GaPtCa (P-62m) by DFT-r2SCAN => cell volume per atom 19.7 Å^3/atom; vs lab value: GaPtCa (Pnma): volume 20.14 Å³/atom (diffraction)
SnY2Se4 (R-3m) by DFT-r2SCAN => cell volume per atom 29.1 Å^3/atom